DFT results

With DFT-PBEsol, we obtain for MgSc in R-3m an a of 5.035 angstrom, a c lattice constant of 6.180 angstrom, a density ρ of 2.542 g/cc, a mean nearest-neighbour (NN) spacing of 3.084 angstrom and a mean Sc–neighbor distance (8 nearest neighbors) of 3.086 angstrom.

Calculations on shandite Ni3Sn2S2 (P = 5 GPa) with DFT-PBEsol yield an a of 5.313 angstrom, a c lattice constant of 12.91 angstrom, a density ρ of 7.538 g/cc, a mean nearest-neighbour (NN) spacing of 2.298 angstrom, a shortest Ni nearest-neighbour distance of 2.157 angstrom and a distance from nickel to the furthest atom in its first coordination sphere of 2.157 angstrom. In experiments on Ni3Sn2S2 (R-3m) at ambient pressure, a = 5.459, c = 13.169 Å (diffraction). In experiments on Ni3Sn2S2 (rhombohedral, R-3m) at ambient pressure, the density is 6.97 g/cm³ (calculated from X-ray cell).

Calculations on ordered Ge2.5Si0.5N4 in F-43m with DFT-PBEsol yield an a of 8.153 angstrom.

With DFT-r2SCAN, we obtain for SnGe2Te3 in Immm an a of 4.308 angstrom, a lattice constant b of 6.116 angstrom, a c lattice constant of 12.97 angstrom, a density ρ of 6.286 g/cc and a mean nearest-neighbour (NN) spacing of 2.999 angstrom.